[DFT-r2SCAN] Ba2MgAg3As4 (P-4m2, tetragonal): mean atoms-in-molecules (AIM) basin volume for Ba = 26.6 Å3, mean atoms-in-molecules (AIM) basin volume for Mg = 7.2 Å3, mean atoms-in-molecules (AIM) basin volume for Ag = 21.1 Å3, mean atoms-in-molecules (AIM) basin volume for As = 28.4 Å3
[DFT-r2SCAN] Ba8Sn2Sb (C2/m, monoclinic): K0 = 17 GPa
[DFT-r2SCAN] K3TmSb2O6 (P-3m1, trigonal), 121Sb Mössbauer effect: Sb IS vs. InSb = 0.67 mm/s, signed quadrupole coupling constant (QCC) of Sb = 13.91 mm/s, main component Vzz of the EFG tensor at Sb = -31.7 ×10²¹ V/m², asymmetry parameter of the electric field gradient at Sb = 0.00
[r2SCAN+rVV10] K2Na4Ba3O6 (P-3m1): magnetization M = 0.0 μB per atom
[DFT-r2SCAN] Sc3PS2 (Immm, orthorhombic): per-atom electron population of the occupied Sc(3d) states = 1.9, occupied Sc 3d band center relative to the Fermi level = -3.62 eV, per-atom electron population of the occupied P(3p) states = 4.1, occupied P 3p band center relative to the Fermi level = -3.70 eV, per-atom electron population of the occupied S(3p) states = 4.8, occupied S 3p band center relative to the Fermi level = -5.42 eV
[r2SCAN+rVV10] bcc Mo (110) deposited on tetragonal TiGa3 (001): interfacial work of separation = 4.67 J/m², shortest interfacial contact distance = 2.59 Å, work function difference (film minus the substrate) = 0.38 eV
[DFT-r2SCAN] Na5Cu3(PO4)4 (P-1, triclinic): net magnetization = 0.071 T, spin polarization ratio at the Fermi level = -100 %
[DFT-r2SCAN] AlTi3S6 (C2/c, monoclinic): Al–S nearest-neighbor distance = 2.39 Å, Ti–S nearest-neighbor distance = 2.39 Å
[DFT-r2SCAN] high-temperature clinoenstatite (MgSiO3) (C2/c): electron Fröhlich coupling constant = 1.89, electron polaron binding energy Ep = 167 meV, polaron-renormalized electron effective mass = 0.64 m₀, hole Fröhlich coupling constant = 5.93, mean longitudinal optical phonon energy = 86 meV
[r2SCAN+rVV10] rhombohedral Sb2Se3 (R-3m), (0001) surface, ending in Se over Sb: cleavage energy = 20.1 meV/Å², mean of the two principal surface stresses (tension positive) = 0.2 N/m
[r2SCAN+rVV10] Tl2AgNp3S8 (Cm): E_hull = 120 meV atom⁻¹, cohesive energy (E_coh) = 4.59 eV atom⁻¹, mass per unit volume = 6.23 g/cm^3, formation energy with SOC = -1.189 eV atom⁻¹
[r2SCAN+U] Sr10FeRu4O20 (I4/m), at 300 K: median free path of the heat carriers = 25 nm, median speed of heat-carrying phonons = 3.2 km s⁻¹, median phonon scattering time for heat-carrying modes = 7.1 ps
[DFT-HSE06] a-Y40O60, O self-interstitial (O_i), mean over sites (remark: this method missed its lab check; a learned potential made the glass; only 1 of 6 sites gave a value): vertical charge transition level above the VBM, charge 0 to +1 = -0.12 eV, Ec − E_vert(0→+1) = 5.27 eV
[DFT-r2SCAN] Ca5Ir3O12 (P-62m, hexagonal) (remark: only rough, in a semimetal): ratio of the second-largest to the largest principal plasma energy = 0.03
[DFT-r2SCAN] film of Ni3Fe on amorphous HfO2 (remark: a learned potential made the glass; this method failed a lab check: effective work function on HfO₂): metal gate effective work function = 4.283 eV
[r2SCAN+rVV10] CaCoB (P4/nmm), (001) surface, no spin: specific surface energy = 0.7 J/m²
[PET-OMat-S (machine-learned potential)] Co2Ni3Pt5Cu6 (P1, triclinic): volume per atom = 13 Å³ per atom
[PBEsol+U] Co3O4 (Fd-3m) (remark: without LO-TO splitting): highest phonon wavenumber at q = 0 (without LO–TO splitting) = 697 cm^-1 [experiment: highest zone-centre phonon = 688 cm⁻¹ (cubic spinel, powder, Raman spectroscopy)]
[DFT-r2SCAN] θ-Al2O3, H hopping between interstitial positions, singly negative (remark: this method missed its lab check): barrier height for migration in the [0 1 0] direction = 1.33 eV
[DFT-r2SCAN] FeRh3Al2 (P4/mmm, tetragonal), -1.5% uniaxial strain along [100]: lowest optical-branch frequency at the BZ center (negative for an imaginary mode) = 119.7 cm^-1
[r2SCAN+rVV10] HgZnSe2 (Pna2_1, orthorhombic), (100) face, HgZnSe2 termination above HgZnSe2: mean of the two principal surface stresses (tension positive) = 0.3 N/m
[DFT-r2SCAN] La2Ni2Rh (Immm, orthorhombic): DOS at the Fermi level = 0.85 per eV per atom
[DFT-r2SCAN] Lu2AlNbO7 (Cm, monoclinic), neutral Lu-site vacancy (V_Lu), 33-atom cell, from the pure elements: defect formation energy = 14.1 eV
[DFT-r2SCAN] Mg5Ag4Zn2 (P-1): elastic stiffness constant C11 = 130 GPa, elastic stiffness constant C12 = 19.5 GPa, elastic stiffness constant C13 = 55.8 GPa, elastic stiffness constant C22 = 138 GPa, elastic stiffness constant C23 = 45.0 GPa, elastic stiffness constant C33 = 95.5 GPa
[r2SCAN+rVV10] C15H15N5O2 (P-1, triclinic): mean atoms-in-molecules (AIM) basin volume for C = 9.9 Å3, mean atoms-in-molecules (AIM) basin volume for H = 4.8 Å3, mean atoms-in-molecules (AIM) basin volume for O = 19.4 Å3, mean atoms-in-molecules (AIM) basin volume for N = 14.8 Å3
[DFT-r2SCAN] Cr3CAs (Cmcm), no spin: E_f = 0.1 eV atom⁻¹
[BEEF-vdW] Cu3Nb2O8 (P-1, triclinic), Be on the Cu site (Be_Cu) (site 1 of 2), 1 in 6 (remark: not the ground state): computed largest energy gap near the Fermi level = 1.385 eV, computed E_gap (HOMO-LUMO) = 0.000 eV [experiment: Cu3Nb2O8 (P-1): band gap = 2.5 eV (film, 145 nm, 295 K, UV-vis absorption edge)]
[DFT-r2SCAN] ZrCo8Zn3 (P3m1): main component Vzz of the EFG tensor at Zr = -2.07 ×10²¹ V/m², asymmetry parameter of the electric field gradient at Zr = 0.00, magnitude of CQ(Zr) = 8.81 MHz, highest Zr NQR frequency = 2.64 MHz
[PBEsol+U] Ni3Cr2O8 (C2221): elastic stiffness constant C44 = 56.3 GPa, elastic stiffness constant C55 = 67.3 GPa, elastic stiffness constant C66 = 66.9 GPa
[DFT-r2SCAN] Mg2ZnO3 (I4/mmm): directionally averaged lattice thermal conductivity κL at 300 K = 20.73 W/(m K), phonon thermal conductivity κph in the plane normal to c at 300 K = 23.91 W/(m K), orientation-averaged phonon thermal conductivity at 300 K for isotopically pure material = 21.42 W/(m K)
[r2SCAN+rVV10] GeWO5 (P2_1/c, monoclinic): magnetization M = 0.0 μB per atom
[r2SCAN+rVV10 shifted to the HSE06 gap] TaI2Br2 (Immm, orthorhombic): computed onset–gap separation (E_onset − E_gap) = 0.58 eV, photon energy at which the direct absorption coefficient reaches 10 μm⁻¹ = 2.66 eV, coefficient of direct absorption for 589 nm light = 0.32 per μm, photovoltaic efficiency limit of a 0.5 μm film from direct optical transitions = 15.6 %